DFT-HSE06 predicts that GaSiP in Imm2 has a calculated Eg of 1.7 eV. PET-OMAD-S (machine-learned potential) gives zinc-blende BeS in F-43m a directionally averaged lattice thermal conductivity κL at 300 K of 203.9 W/(m K) and an isotopically pure lattice thermal conductivity κ_pure at 300 K, averaged over x, y and z of 226.1 W/(m K). vdW-DF3-opt2 gives RbSrI3 in R3c a total magnetic moment per atom of 0.0 μB per atom. DFT-PBEsol predicts that hexagonal zinc sulfide (+3% biaxial strain in the (0001) plane, other dimensions held) has a conduction-band effective mass of 0.16 m0. When unstrained ZnS (P63mc) is measured, the electron mass is 0.28 m_e (experimental value quoted from Madelung's 1992 compilation). r2SCAN+rVV10 gives Cs2(N3)Br in P4/mbm a density of 4.02 g/cm³, a formation energy with respect to competing phases of -7 meV/atom and an energy of cohesion of 3.77 eV per atom. HSEsol gives As substituting for S in ZrHfS2Se2 in P-3m1 (1 in 8) a calculated max. energy gap near EF of 0.442 eV and a calculated E_gap (HOMO-LUMO) of 0.000 eV. DFT-PBE gives La5SbSe4 in I4/mmm an E_form of -1.8 eV per atom. DFT-r2SCAN predicts that HfTaCN in P3m1 (on the lattice of HfZrCN) has a calculated Eg of 0.0 eV. DFT (LDA) predicts that L11 NiCu in R-3m has an atomic volume of 10 Å³/atom. DFT-r2SCAN predicts that Au2CaF8 in I4/m has a density of 5.72 g/cm³, a formation energy with respect to competing phases of 67 meV/atom and an energy of cohesion of 3.46 eV per atom. r2SCAN+rVV10 predicts that PbO in Ibam has a rigidity modulus of 15 GPa and an elastic modulus (E) of 38 GPa. r2SCAN, of the electrons alone, at long wavelengths predicts that Y2AsO4N3 in P-1 has a birefringence magnitude of 0.225 and a refractive index of 1.885. DFT-r2SCAN predicts that BeIn2Se4 in I-42m has an E_form of -0.8 eV per atom. DFT-r2SCAN predicts that Ti3LiP4 in C2/m has an atomic volume of 16 Å³/atom. MACE-MPA-0 (machine-learned potential) predicts that VTa2N3 in P-62m has a bulk modulus of 402 GPa. DFT-r2SCAN gives AlSe (aluminum monoselenide) in Pnnm an E_form of -0.8 eV per atom. a learned potential, quasi-harmonic to first order, on a structure that the potential relaxed and DFT didn't gives LuMnRh2 in Fm-3m an average linear thermal expansion coefficient at 300 K (machine-learning potential) of 10.0 ×10⁻⁶ K⁻¹, a mean αL (ML potential, 300–1000 K) of 10.4 ×10⁻⁶ K⁻¹, an average Grüneisen parameter at 300 K from a machine-learning potential of 1.74, an αV KT (300 K, ML potential) of 4.27 MPa/K, an a-axis CTE at 300 K (MLIP) of 10.0 ×10⁻⁶ K⁻¹ and a coefficient of thermal expansion in the b direction at 300 K calculated with a machine learning interatomic potential of 10.0 ×10⁻⁶ K⁻¹. DFT-r2SCAN predicts that BiFeRu2 in Fm-3m has an atomic volume of 16 Å³/atom. r2SCAN+rVV10 predicts that ThBi2O4Se in P4/mmm has an atomic volume of 17 Å³/atom. G0W0 from r2SCAN, before the exciton predicts that MgP2H4 in I-4m2 has a calculated fundamental gap from G0W0 without electron–hole interaction of 5.61 eV. DFT-r2SCAN predicts that PdNiO2 in R-3m has a density of 7.67 g/cm³, a formation energy with respect to competing phases of -20 meV/atom, an energy of cohesion of 4.51 eV per atom and a D(EF) of 0.38 per eV per atom. DFT-r2SCAN gives Zn2Ni2B in C2/m a mismatch between the occupied Ni d states and those of Pd of 0.26 eV. DFT-r2SCAN gives ScRhPd2H2 in C2 an atomic volume of 11 Å³/atom. DFT-r2SCAN predicts that ReMnSr2O6 in P2_1/c has a highest magnetic moment on any atom of 3.87 μ_B, a saturation magnetization of 0.34 T and a magnitude of the spin polarization at the Fermi level of 7 %. Experiment gives ReMnSr2O6 (P21/c) a saturation moment per atom of 0.28 μB (double perovskite, 4.2 K, at 5 T). SCAN gives RbN3 (rubidium azide) in P4/mmm (at 8 GPa) an atomic volume of 15 Å³/atom. DFT-r2SCAN predicts that the (111) surface of GaNi2Mg in Fm-3m (no spin) has a surface formation energy of 1.6 J/m^2. DFT-r2SCAN gives Ir2In3CuS8 in Imm2 (remark: without LO-TO splitting) a highest Γ-point phonon frequency of 392 cm^-1. DFT (LDA) predicts that α-germanium selenide (remark: doubtful: it includes the strain energy of another functional's geometry) has an E_form of -0.2 eV per atom. In the lab, GeSe (Pnma) shows a formation enthalpy of -50.3 kJ/mol (298.15 K, fluorine combustion calorimetry). r2SCAN+U predicts that Pr2NiZrO6 in P21/c has an E_form of -3.2 eV per atom. r2SCAN+rVV10 predicts that Na(HF)2F·H2O in Cc has a total magnetic moment per atom of 0.0 μB per atom. DFT-r2SCAN predicts that Ti4CN3 in I4/mmm has a density of 5.29 g/cm³, a formation energy with respect to competing phases of -3 meV/atom, an energy of cohesion of 6.82 eV per atom and a D(EF) of 0.30 per eV per atom. GW (G0W0 from r2SCAN) gives ZnBr2 in I-42d a calculated Eg of 5.8 eV.